Compound & Space group & Functional & Remark & Result & experimental value \\
\hline
Cs2LiRhF6 & Fm-3m & r2SCAN & - & conduction-band effective mass 2.85 m0 & - \\
CuInTe2 (001)/K2HgO2 (001) heterojunction & - & r²SCAN+rVV10 with HSE06 band edges & - & Ev(CuInTe2) - Ev(K2HgO2) -0.109 eV; Ec(CuInTe2) - Ec(K2HgO2) -2.56 eV & - \\
Eu2B5O9Br & Pnn2 & r2SCAN & - & formation energy relative to the convex hull 0.0 meV per atom; cohesive energy 6.45 eV atom⁻¹; density 4.55 g/cm^3 & density = 4.53 g/cm³ (single crystal, measured density) \\
W & Fm-3m & r2SCAN & - & average volume per atom 16.3 Å3/atom & W (Im-3m): volume = 15.85 Å³/atom (298 K, diffraction) \\
RbTlFe2Br8 & P-1 & r²SCAN+U+rVV10 & - & Néel temperature 29 K; T_MFA 38 K; Weiss constant θ -23 K; energy width of the spin-wave spectrum 4.6 meV; maximum spin-wave velocity 2.4 km s⁻¹; minimum spin-wave velocity 1.6 km s⁻¹ & - \\
cubic C (100)/LaCuOS (001) junction & - & r²SCAN+rVV10 & - & work of separation 2.77 J/m²; minimum interfacial distance 1.89 Å & - \\
Ba2As & I4/mmm & HSE03 & - & min. optical phonon freq. at Γ (imag. as negative) -37.54 cm^-1 & - \\
Sc3FePd2 & P4/mmm & r2SCAN & - & Curie point Tc 726 K; T_MFA 1030 K; Weiss constant θ 1030 K & - \\
Yb2CdGe2 & P4/mbm & r2SCAN & - & Vzz(Cd) -0.16 ×10²¹ V/m²; EFG asymmetry parameter η at the Cd site 0.00; Vzz(Ge) -12.2 ×10²¹ V/m²; EFG asymmetry parameter η at the Ge site 0.04; Ge NQCC (absolute value) 58.0 MHz; max. NQR freq. (Ge) 9.66 MHz & - \\
Ba3Ga2Ge3 & Cmcm & r2SCAN & - & absorption cross section per unit volume of a small sphere in water from 400 to 700 nm 11 μm²/μm³; absorption cross section per unit volume of a small sphere in water from 700 to 1350 nm 4.1 μm²/μm³ & - \\
RhSi (110)/MoO3 (100) contact & - & r²SCAN+rVV10 with HSE06 band edges & this method failed a lab check: a barrier's change between two metals on one substrate & n-type barrier height 0.17 eV; p-type barrier height 3.03 eV & - \\
Ti8CN3 & P-4m2 & LDA & - & average DOS within approximately ±0.4 eV of the Fermi level 0.558 states/eV per atom & - \\